DFT results

DFT-r2SCAN predicts that MgRh2Bi (P4/mmm) has an energy above hull of 90 meV/atom, a cohesive energy of 4.02 eV/atom, a states at Fermi level of 0.32 per eV per atom, an unenhanced Sommerfeld coefficient of 3.00 mJ/(mol K²), a density of 10.84 g/cm³ and a formation energy with spin-orbit coupling of -0.248 eV/atom.

DFT-r2SCAN predicts that La<sub>3</sub>Pt<sub>3</sub>Ga<sub>8</sub> (C2/m) has an energy above hull of 91 meV/atom, a cohesive energy of 4.54 eV/atom, a states at Fermi level of 0.39 per eV per atom, an unenhanced Sommerfeld coefficient of 12.7 mJ/(mol K²), a density of 9.44 g/cm³ and a formation energy with spin-orbit coupling of -0.850 eV/atom.

As measured, RuGa2 (Fddd) has a heat capacity of 72.15 J/(mol K) (polycrystal, 300 K, laser flash). DFT-PBEsol predicts that RuGa<sub>2</sub> (I4/mmm) has a lowest optical phonon at the zone centre (negative if imaginary) of 179.1 cm⁻¹, a mean linear thermal expansion coefficient at 300 K of 10.33 10⁻⁶/K, a thermal expansion coefficient across the c axis at 300 K of 9.217 10⁻⁶/K, a thermal expansion coefficient along the c axis at 300 K of 12.57 10⁻⁶/K, a mean Grüneisen parameter at 300 K of 1.998 and a heat capacity at constant pressure at 300 K of 71.49 J/(mol K).

DFT-r2SCAN predicts that La2ZnGe3 (Pmm2) has an energy above hull of 22 meV/atom, a cohesive energy of 4.27 eV/atom, a states at Fermi level of 0.31 per eV per atom, an unenhanced Sommerfeld coefficient of 4.38 mJ/(mol K²) and a density of 6.67 g/cm³.

PBEsol+DMFT gives MoCo<sub>2</sub> (Cmcm) (at 15 GPa) an electronic heat capacity coefficient γ of 9.429 mJ/(mol K²).

DFT-r2SCAN predicts that Tm2Ru2O7 (Fd-3m) has an isochoric heat capacity (50 K) of 34 J/(mol K), an isochoric heat capacity (100 K) of 86 J/(mol K), an isochoric heat capacity (200 K) of 167 J/(mol K), an isochoric heat capacity (298 K) of 211 J/(mol K), an isochoric heat capacity (600 K) of 255 J/(mol K) and an isochoric heat capacity (1000 K) of 267 J/(mol K).

DFT-r2SCAN gives Pt<sub>3</sub>Cu<sub>2</sub>Ag (P-3m1) an energy above hull of 4 meV/atom, a cohesive energy of 4.76 eV/atom, a states at Fermi level of 0.39 per eV per atom, an unenhanced Sommerfeld coefficient of 5.52 mJ/(mol K²), a density of 15.74 g/cm³ and a formation energy with spin-orbit coupling of -0.135 eV/atom.

r2SCAN+rVV10 gives a-AlCaSiO<sub>x</sub>N<sub>y</sub> (Al:Ca:Si = 54:30:16, O:N = 62:38) (remark: a learned potential made the glass) a vibrational entropy at 300 K of 1.82 k_B per atom and a zero-point energy of 86.2 meV/atom.

PBEsol+DMFT gives Rh<sub>5</sub>Ni<sub>4</sub> (C2/m) an electronic heat capacity coefficient γ of 63.162 mJ/(mol K²).

r2SCAN+U gives NiGa<sub>2</sub>CrO<sub>6</sub> (C2/c) a vibrational entropy (50 K) of 6 J/(mol K), a vibrational entropy (100 K) of 33 J/(mol K), a vibrational entropy (200 K) of 103 J/(mol K), a vibrational entropy (298 K) of 168 J/(mol K), a vibrational entropy (600 K) of 315 J/(mol K) and a vibrational entropy (1000 K) of 435 J/(mol K).

DFT-r2SCAN predicts that Zr<sub>4</sub>Ru<sub>2</sub>Rh (R-3m) has an energy above hull of 79 meV/atom, a cohesive energy of 6.41 eV/atom, a states at Fermi level of 0.47 per eV per atom, an unenhanced Sommerfeld coefficient of 7.70 mJ/(mol K²) and a density of 8.24 g/cm³.

r2SCAN+rVV10 gives amorphous Sn50Zn34Al16 oxide (remark: a learned potential made the glass) a vibrational entropy at 300 K of 2.37 k_B per atom and a zero-point energy of 69.0 meV/atom.

r2SCAN+rVV10 gives Pr<sub>9</sub>Sb<sub>5</sub>O<sub>5</sub> (P4/n) (remark: 4f levels left out) an energy above hull of 0.0 meV/atom, a states at Fermi level of 0.25 per eV per atom, an unenhanced Sommerfeld coefficient of 11.4 mJ/(mol K²), a density of 6.63 g/cm³ and a formation energy with spin-orbit coupling of -2.372 eV/atom.

DFT-r2SCAN gives CaZrAs<sub>2</sub> (R3m) an energy above hull of 87 meV/atom, a cohesive energy of 4.70 eV/atom, a states at Fermi level of 0.17 per eV per atom, an unenhanced Sommerfeld coefficient of 1.60 mJ/(mol K²) and a density of 4.96 g/cm³.

r2SCAN+rVV10 gives a-Sn<sub>0.54</sub>Mg<sub>0.26</sub>Ga<sub>0.2</sub>O<sub>1.64</sub> (remark: a learned potential made the glass) a vibrational entropy at 300 K of 2.27 k_B per atom and a zero-point energy of 69.9 meV/atom.

DFT-r2SCAN predicts that TiTa<sub>3</sub>Ga<sub>2</sub>C<sub>2</sub> (P3m1) has an energy above hull of 10 meV/atom, a cohesive energy of 6.86 eV/atom, a states at Fermi level of 0.36 per eV per atom, an unenhanced Sommerfeld coefficient of 6.88 mJ/(mol K²), a density of 11.18 g/cm³ and a formation energy with spin-orbit coupling of -0.674 eV/atom.

PBEsol+DMFT predicts that CoCu<sub>11</sub> (C2/m) (+1.5% biaxial strain in the (010) plane) has an electronic heat capacity coefficient γ of 50.57 mJ/(mol K²).

r2SCAN+rVV10 predicts that BaPdBi<sub>2</sub> (Cmcm) has an energy above hull of 0.0 meV/atom, a cohesive energy of 3.70 eV/atom, a states at Fermi level of 0.32 per eV per atom, an unenhanced Sommerfeld coefficient of 3.04 mJ/(mol K²), a density of 9.00 g/cm³ and a formation energy with spin-orbit coupling of -0.745 eV/atom.

DFT-r2SCAN predicts that YAuP<sub>2</sub> (P4/nmm) has an energy above hull of 242 meV/atom, a cohesive energy of 4.35 eV/atom, a states at Fermi level of 0.21 per eV per atom, an unenhanced Sommerfeld coefficient of 2.00 mJ/(mol K²), a density of 7.66 g/cm³ and a formation energy with spin-orbit coupling of -0.777 eV/atom.

r2SCAN+rVV10 predicts that Na<sub>2</sub>Cu<sub>2</sub>Te<sub>3</sub> (C2/m) has an energy above hull of 30 meV/atom, a cohesive energy of 3.08 eV/atom, a states at Fermi level of 0.36 per eV per atom, an unenhanced Sommerfeld coefficient of 6.02 mJ/(mol K²), a density of 5.30 g/cm³ and a formation energy with spin-orbit coupling of -0.499 eV/atom.

DFT-r2SCAN gives Zr3NbSb (C2/m) an energy above hull of 111 meV/atom, a cohesive energy of 5.56 eV/atom, a states at Fermi level of 0.97 per eV per atom, an unenhanced Sommerfeld coefficient of 11.45 mJ/(mol K²), a density of 7.49 g/cm³ and a formation energy with spin-orbit coupling of -0.350 eV/atom.

r2SCAN, harmonic gives Rh<sub>3</sub>CuAl<sub>2</sub> (P4/mmm) (element: Al) a ratio of the lowest phonon gap's upper edge to its lower (1 if there is no gap) by r2SCAN of 1.14, a zero-point energy by r2SCAN of 40.2 meV per atom, a vibrational entropy at 298 K by r2SCAN of 164.4 J/(mol K), a mean frequency of Al's vibrations by r2SCAN of 304 cm⁻¹, a mean force constant of Al by r2SCAN of 153 N/m and a root-mean-square displacement of Al along one axis at 0 K by r2SCAN of 0.0475 Å.

PBEsol+DMFT gives Ti<sub>2</sub>InC (P6<sub>3</sub>/mmc) an electronic heat capacity coefficient γ of 3.008 mJ/(mol K²).

PBEsol+DMFT gives MoSn<sub>2</sub>S<sub>6</sub> (P-31m) an electronic heat capacity coefficient γ of 6.912 mJ/(mol K²).